DFT results

With r²SCAN+rVV10, we obtain for arsenopyrite-type rhodium diantimonide (nonmagnetic calculation) a V/N of 21.9 Å3/atom. In the lab, RhSb2 (P21/c) shows a volume of 21.58 Å³/atom (diffraction). With GGA-PBEsol, we obtain for half-Heusler NiSbSc (+0.5% biaxial strain parallel to (111)) (remark: doubtful: the gap is so narrow that the bands may be inverted) a directionally averaged hole effective mass (harmonic mean) of 0.359 m0. Calculations on rutile iridium dioxide (-0.75% biaxial strain parallel to (100)) with MACE-MPA-0 (machine-learned potential) yield a strain energy of 0.930 meV/atom and an average in-plane normal stress (+ tensile, − compressive) of -1.775 GPa. Calculations on tetragonal CaCs2O4Sn (I-4, no. 82) with DD-r²SCANH with spin-orbit coupling yield a difference between the lowest direct and fundamental band gaps (E_dir − Eg) in DD-r2SCANH of 0.00 eV.